Arsenic's first ionization potential is 944 kJ/mol.

Selenium has a first ionization potential of 941 kJ/mol.

In the gas phase, bromine has a first ionization potential of 1140 kJ/mol as a free atom.

Krypton has a first ionization potential of 1351 kJ/mol.

The first ionization potential of rubidium is 403 kJ/mol.

Tables give the first ionization potential of strontium as 549 kJ/mol.